Simulation summary

hexagonal GaN, (Li_Ga–Mg_Ga) defect complex by DFT-r2SCAN => E(-2/-1) - E_VBM 0.58 eV, E(-3/-2) - E_VBM 1.46 eV
TmPO4 (I4_1/amd, tetragonal) by DFT-HSE06 => modulus of elasticity in shear (isotropic) 73.5 GPa, polycrystalline Young's modulus E 191 GPa, orientation-averaged Poisson's ratio 0.296, second-order elastic constant C11 287 GPa, second-order elastic constant C12 31.9 GPa, second-order elastic constant C13 104 GPa [observed: Young's modulus 162 GPa (polycrystal, 98% dense), Poisson's ratio 0.303 (polycrystal, 98% dense)]
Bi2MgMnO6 (R3, rhombohedral) by r²SCAN+U and HSE06 => clamped-ion dielectric permittivity ε(∞) 6.03, ε_ionic 33.9, index of refraction (n) 2.46, birefringence magnitude 0.063, sub-gap reflectivity R 0.177, electronic polarizability 17.9 Å³ per formula unit
ordered ZrSb0.5P0.5 (P6_3/mmc, hexagonal), holes by HSE06+SOC => maximum S²σ/τ at 300 K 0.90 ×10¹⁰ W/(m K² s), maximum S²σ/τ at 600 K 2.3 ×10¹⁰ W/(m K² s), maximum S²σ/τ at 900 K 2.8 ×10¹⁰ W/(m K² s)